formula & symmetry & method & result & observed \\
\hline
AuCa3Sr & Cm, #8 & r2SCAN & E above hull 33 meV per atom; atomization energy per atom 2.66 eV/atom; density of states at the Fermi level 0.85 per eV per atom; band value of the electronic specific heat coefficient 10.05 mJ/(mol K²); D_calc 3.62 g/cc; formation energy per atom including spin-orbit coupling -0.378 eV/atom & - \\
Rb4AgCl7 & C2/m & r2SCAN+rVV10 & E above hull 77 meV per atom; atomization energy per atom 2.97 eV/atom; density of states at the Fermi level 0.007 per eV per atom; band value of the electronic specific heat coefficient 0.19 mJ/(mol K²); D_calc 2.99 g/cc & - \\
Ga6Fe6Mn & Immm, #71 & r2SCAN & E above hull 0.0 meV per atom; atomization energy per atom 3.86 eV/atom; density of states at the Fermi level 0.33 per eV per atom; band value of the electronic specific heat coefficient 10.0 mJ/(mol K²); D_calc 7.53 g/cc & - \\
Zn6AuPtBa2 & Fm-3m, #225 & r2SCAN & E above hull 94 meV per atom; atomization energy per atom 2.58 eV/atom; density of states at the Fermi level 0.54 per eV per atom; band value of the electronic specific heat coefficient 12.7 mJ/(mol K²); D_calc 7.39 g/cc; formation energy per atom including spin-orbit coupling -0.386 eV/atom & - \\
BiGaPd2 & Pmmn, #59 & r2SCAN & E above hull 69 meV per atom; atomization energy per atom 3.75 eV/atom; density of states at the Fermi level 0.38 per eV per atom; band value of the electronic specific heat coefficient 3.56 mJ/(mol K²); D_calc 10.59 g/cc; formation energy per atom including spin-orbit coupling -0.385 eV/atom & - \\
Ga2PdMgBa & Imm2, #44 & r2SCAN & E above hull 91 meV per atom; atomization energy per atom 3.25 eV/atom; density of states at the Fermi level 0.41 per eV per atom; band value of the electronic specific heat coefficient 4.80 mJ/(mol K²); D_calc 5.92 g/cc & - \\
TaPbSe2 & P-6m2, #187 & r2SCAN & E above hull 0.0 meV per atom; atomization energy per atom 4.72 eV/atom; density of states at the Fermi level 0.44 per eV per atom; band value of the electronic specific heat coefficient 4.16 mJ/(mol K²); D_calc 9.25 g/cc; formation energy per atom including spin-orbit coupling -0.755 eV/atom & Sommerfeld coefficient 5.96 mJ/(mol K²) (from the heat capacity, on a single crystal) \\
Zn2Ni6C & Fm-3m, #225 & r2SCAN & E above hull 0.0 meV per atom; atomization energy per atom 4.45 eV/atom; density of states at the Fermi level 0.12 per eV per atom; band value of the electronic specific heat coefficient 2.61 mJ/(mol K²); D_calc 8.71 g/cc & - \\
CoMnMg & P4mm, #99 & r2SCAN & E above hull 120 meV per atom; atomization energy per atom 3.23 eV/atom; density of states at the Fermi level 0.53 per eV per atom; band value of the electronic specific heat coefficient 3.75 mJ/(mol K²); D_calc 5.22 g/cc & - \\
barium titanium selenide (BaTiSe3) & Cmc21, #36 & r2SCAN+rVV10 & E above hull 0.0 meV per atom; atomization energy per atom 4.83 eV/atom; density of states at the Fermi level 0.05 per eV per atom; band value of the electronic specific heat coefficient 0.65 mJ/(mol K²); D_calc 5.43 g/cc & - \\
Bi6LaCa & P4/mmm, #123 & r2SCAN+rVV10 & E above hull 39 meV per atom; atomization energy per atom 3.25 eV/atom; density of states at the Fermi level 0.48 per eV per atom; band value of the electronic specific heat coefficient 9.04 mJ/(mol K²); D_calc 9.75 g/cc; formation energy per atom including spin-orbit coupling -0.521 eV/atom & - \\
PdBa6Sb2N & P21/c, #14 & r2SCAN+rVV10 & E above hull 104 meV per atom; atomization energy per atom 3.74 eV/atom; density of states at the Fermi level 0.22 per eV per atom; band value of the electronic specific heat coefficient 5.2 mJ/(mol K²); D_calc 5.31 g/cc; formation energy per atom including spin-orbit coupling -0.918 eV/atom & - \\
Pd2Pt5Bi & Pbam & r2SCAN & E above hull 61 meV per atom; atomization energy per atom 4.90 eV/atom; density of states at the Fermi level 0.88 per eV per atom; band value of the electronic specific heat coefficient 16.64 mJ/(mol K²); D_calc 17.84 g/cc; formation energy per atom including spin-orbit coupling 0.005 eV/atom & - \\
Fe7MnSr8O24 & Pm-3m, #221 & r2SCAN+U & E above hull 5 meV per atom; density of states at the Fermi level 0.13 per eV per atom; band value of the electronic specific heat coefficient 12.0 mJ/(mol K²); D_calc 5.59 g/cc & - \\
Pt2MoV & P4/mmm, #123 & r2SCAN & E above hull 58 meV per atom; atomization energy per atom 5.87 eV/atom; density of states at the Fermi level 0.68 per eV per atom; band value of the electronic specific heat coefficient 6.44 mJ/(mol K²); D_calc 15.16 g/cc; formation energy per atom including spin-orbit coupling -0.452 eV/atom & - \\
CaRu2GeSi & I4mm & r2SCAN & E above hull 0.0 meV per atom; atomization energy per atom 5.32 eV/atom; density of states at the Fermi level 0.33 per eV per atom; band value of the electronic specific heat coefficient 3.90 mJ/(mol K²); D_calc 6.54 g/cc & - \\
NbVMn2 & P4/mmm & r2SCAN & E above hull 85 meV per atom; atomization energy per atom 4.43 eV/atom; density of states at the Fermi level 0.76 per eV per atom; band value of the electronic specific heat coefficient 7.12 mJ/(mol K²); D_calc 7.29 g/cc & - \\
Sc2ZrZnC & P4/mmm & r2SCAN & E above hull 65 meV per atom; atomization energy per atom 5.09 eV/atom; density of states at the Fermi level 0.42 per eV per atom; band value of the electronic specific heat coefficient 4.90 mJ/(mol K²); D_calc 4.75 g/cc & - \\
Ga2Ni2MgLa & P-3m1, #164 & r2SCAN & E above hull 28 meV per atom; atomization energy per atom 3.93 eV/atom; density of states at the Fermi level 0.55 per eV per atom; band value of the electronic specific heat coefficient 7.80 mJ/(mol K²); D_calc 6.46 g/cc & - \\
UY2N3 & Immm, #71 & r2SCAN & E above hull 13 meV per atom; atomization energy per atom 6.50 eV/atom; density of states at the Fermi level 0.32 per eV per atom; band value of the electronic specific heat coefficient 4.56 mJ/(mol K²); D_calc 8.64 g/cc; formation energy per atom including spin-orbit coupling -1.833 eV/atom & - \\
Zn4PtRh2 & I4/mmm, #139 & r2SCAN & E above hull 20 meV per atom; atomization energy per atom 3.70 eV/atom; density of states at the Fermi level 0.17 per eV per atom; band value of the electronic specific heat coefficient 2.80 mJ/(mol K²); D_calc 10.53 g/cc; formation energy per atom including spin-orbit coupling -0.484 eV/atom & - \\
Au2Pd3Hf & Cmmm, #65 & r2SCAN & E above hull 0.0 meV per atom; atomization energy per atom 4.85 eV/atom; density of states at the Fermi level 0.30 per eV per atom; band value of the electronic specific heat coefficient 4.26 mJ/(mol K²); D_calc 15.05 g/cc; formation energy per atom including spin-orbit coupling -0.610 eV/atom & - \\
LaY2Pd9 & P4/mmm & r2SCAN & E above hull 2 meV per atom; atomization energy per atom 4.95 eV/atom; density of states at the Fermi level 0.26 per eV per atom; band value of the electronic specific heat coefficient 7.3 mJ/(mol K²); D_calc 10.01 g/cc & - \\
In4AgIr & I4/mcm, #140 & r2SCAN & E above hull 52 meV per atom; atomization energy per atom 3.41 eV/atom; density of states at the Fermi level 0.49 per eV per atom; band value of the electronic specific heat coefficient 6.90 mJ/(mol K²); D_calc 9.91 g/cc; formation energy per atom including spin-orbit coupling -0.145 eV/atom & - \\
Rh20La6P13 & P-3, #147 & r2SCAN & E above hull 4 meV per atom; atomization energy per atom 5.66 eV/atom; density of states at the Fermi level 0.65 per eV per atom; band value of the electronic specific heat coefficient 60.1 mJ/(mol K²); D_calc 8.76 g/cc & - \\
Pd12FeSc3 & P4/mmm, #123 & r2SCAN & E above hull 8 meV per atom; atomization energy per atom 4.80 eV/atom; density of states at the Fermi level 0.55 per eV per atom; band value of the electronic specific heat coefficient 20.8 mJ/(mol K²); D_calc 9.91 g/cc & - \\
Co4SrSb12 & Im-3, #204 & r2SCAN & E above hull 44 meV per atom; atomization energy per atom 3.23 eV/atom; density of states at the Fermi level 0.33 per eV per atom; band value of the electronic specific heat coefficient 13.3 mJ/(mol K²); D_calc 7.66 g/cc; formation energy per atom including spin-orbit coupling -0.212 eV/atom & - \\
CuCa3 & P4/mmm, #123 & r2SCAN & E above hull 70 meV per atom; atomization energy per atom 2.53 eV/atom; density of states at the Fermi level 0.93 per eV per atom; band value of the electronic specific heat coefficient 8.72 mJ/(mol K²); D_calc 2.40 g/cc & - \\
BaPdGa & P213 & r2SCAN & E above hull 0.0 meV per atom; atomization energy per atom 3.70 eV/atom; density of states at the Fermi level 0.64 per eV per atom; band value of the electronic specific heat coefficient 4.53 mJ/(mol K²); D_calc 6.36 g/cc & - \\
Ca6MgCu2 & Immm & r2SCAN & E above hull 28 meV per atom; atomization energy per atom 2.49 eV/atom; density of states at the Fermi level 0.92 per eV per atom; band value of the electronic specific heat coefficient 19.44 mJ/(mol K²); D_calc 2.32 g/cc & - \\
Ag7Se3F & Cm, #8 & r2SCAN & E above hull 66 meV per atom; atomization energy per atom 2.86 eV/atom; density of states at the Fermi level 0.14 per eV per atom; band value of the electronic specific heat coefficient 3.6 mJ/(mol K²); D_calc 7.84 g/cc & - \\
LaAu2Sn2 & P21/m & r2SCAN & E above hull 0.0 meV per atom; atomization energy per atom 4.13 eV/atom; density of states at the Fermi level 0.37 per eV per atom; band value of the electronic specific heat coefficient 4.40 mJ/(mol K²); D_calc 10.44 g/cc; formation energy per atom including spin-orbit coupling -0.684 eV/atom & - \\